First-principles data

HSE gives CsNiRuCl6 [P312] a theoretical band gap of 2.12 eV. r²SCAN predicts that hexagonal LaAgSn [P63mc, hexagonal] has a mean Bader charge (La) of 1.50 e, a mean Bader charge (Ag) of -0.66 e and a mean Bader charge (Sn) of -0.84 e. r²SCAN predicts that VMo2B2 [P4/mbm] has a quadrupole coupling size (Mo) of 0.849 MHz, a highest NQR line (Mo) of 0.234 MHz, a field gradient Vzz (B) of 0.13 ×10²¹ V/m², a field gradient's asymmetry (B) of 0.95, a quadrupole coupling size (B) of 0.127 MHz and a highest NQR line (B) of 0.072 MHz. HSE gives V2SiO4 [Pnma] a theoretical least direct gap of 3.14 eV. r2SCAN+rVV10 predicts that a-HfLaAlTaOx (Hf:La:Al:Ta = 39:26:24:11) (remark: a learned potential made the glass) has a density of 7.21 g/cm³. LDA+U gives cubic RbFeCl3 [Pm-3m, cubic] a theoretical band gap of 0.00 eV. r2SCAN+rVV10 predicts that the Ir(111)/MgO(110) interface (remark: this method failed a lab check: a work of adhesion's change between two substrates) has a work of separation of 2.16 J/m², a work of adhesion (at most twice the metal's surface energy) of 2.16 J/m² and a contact angle of 105 degrees. r²SCAN predicts that trigonal CaCu2S2 [P-3m1, trigonal] has a theoretical band gap of 1.62 eV. r2SCAN+rVV10 predicts that amorphous Ti63Nb30Ta7 oxide (remark: a learned potential made the glass) has a harmonic heat capacity (100 K) of 0.203 J/(g K), a harmonic heat capacity (150 K) of 0.323 J/(g K), a harmonic heat capacity (200 K) of 0.419 J/(g K), a harmonic heat capacity (250 K) of 0.492 J/(g K), a harmonic heat capacity (300 K) of 0.546 J/(g K) and a harmonic heat capacity (400 K) of 0.616 J/(g K). r²SCAN gives the orthorhombic Ca5In2N4(010) surface [Cmce, orthorhombic] (half a plane of Ca termination above InN) a tensile surface stress averaged over directions of 0.7 N/m. r2SCAN+rVV10 predicts that C16H28CuN2O10S4 [P-1] has a mean Bader basin volume (N) of 10.2 Å³, a mean Bader basin volume (H) of 4.6 Å³, a mean Bader basin volume (Cu) of 13.6 Å³, a mean Bader basin volume (C) of 7.2 Å³, a mean Bader basin volume (O) of 17.4 Å³ and a mean Bader basin volume (S) of 27.9 Å³. HSE gives monoclinic NaCrAs2O7 [C2, monoclinic] a sizes of the largest moments within atomic spheres (Cr) of 2.47 μB. GGA-PBEsol predicts that rhombohedral CdCr2VO6 [R3, rhombohedral] (R3 order with 12% unlike pairs) has a largest spin moment on one atom of 2.495 μB and an energy relative to the R3 order with 100% unlike pairs of 1.994 meV/atom. r2SCAN + spin-orbit coupling gives triclinic AuPS4 [P-1, triclinic] (remark: The undoped crystal's own electrons and holes change the coefficient by 10 μV/K or more up to 10¹⁸ per cm³ at 900 K, and the second set's often at heavier doping and lower temperature too. Those values hang on the gap, and on giving electrons and holes the same relaxation time. r2SCAN usually makes a gap too narrow. HSE06 gives these bands a gap of 1.90 eV) a undoped carriers of each sign (600 K) of 1.5e+15 per cm³ and a undoped carriers of each sign (900 K) of 1.5e+17 per cm³. r2SCAN+rVV10 predicts that triclinic Ce6CoBr10 [P-1, triclinic] (remark: One compound that might be among its lowest competing phases, Ce7CoBr12 (from Alexandria, space group R-3, with 20 atoms in its primitive cell), went uncalculated, so the energy above the hull may be too low) has an energy above hull of 14 meV/atom. r²SCAN gives orthorhombic CuAg2Al6 [Immm, orthorhombic] a states at the Fermi level per eV per atom of its element (Cu 3d) of 0.057, a states at the Fermi level per eV per atom of its element (Ag 4d) of 0.036 and a states at the Fermi level per eV per atom of its element (Al 3p) of 0.31. r2SCAN+rVV10 gives YCu5(10-10) [P6/mmm]/NiGe(101) [Pnma] a work of separation of 2.82 J/m², a shortest distance across of 2.29 Å and a contact potential of -1.55 eV. HSE gives SrLiCuO2 [P-4m2] (2 + 2 superlattice) a density of 4.417 g/cm³, a mean distance to the nearest neighbour of 1.949 Å, a lattice constant a of 5.382 Å, a lattice constant c of 9.868 Å, a mean distance from Cu to its 2 nearest neighbours of 1.843 Å and a mean distance from Li to its 2 nearest neighbours of 1.808 Å. r²SCAN gives CrNiPt [Imm2] a resistivity times mean free path along worst axis of 14.6 ×10⁻¹⁶ Ω m². HSE predicts that monoclinic LaAuSe2 [C2/m, monoclinic] (-1% biaxial strain in the (001) plane) has a theoretical band gap of 1.81 eV. r²SCAN gives orthorhombic BaIrGa4 [Pmma, orthorhombic] a field gradient Vzz (Ba) of -7.10 ×10²¹ V/m², a field gradient's asymmetry (Ba) of 0.63, a quadrupole coupling size (Ba) of 40.5 MHz and a highest NQR line (Ba) of 21.6 MHz. r2SCAN+rVV10 shifted to the HSE06 gap predicts that triclinic C18H13N3O3 [P-1, triclinic] has an onset of direct absorption at 10 per μm of 2.13 eV and an efficiency of an ideal solar cell 0.5 μm thick by direct absorption of 20.9 %. r²SCAN predicts that orthorhombic SrAg2O3 [Pmmn, orthorhombic] has an interband ε2 (0.5 eV) of 1.3, an interband ε2 (0.75 eV) of 0.04, an interband ε2 (1 eV) of 0.00, an interband ε2 (1.25 eV) of 0.01, an interband ε2 (1.5 eV) of 0.40 and an interband ε2 (2 eV) of 3.6. phonons alone in r2SCAN, at 300 K gives LiBeB [P21/m] a mean free path of electrons at 300 K in r2SCAN, with any correction for spin-orbit coupling of 22.3 nm and a phonon-limited resistivity at 300 K in r2SCAN, with any correction for spin-orbit coupling of 12.67 μΩ cm.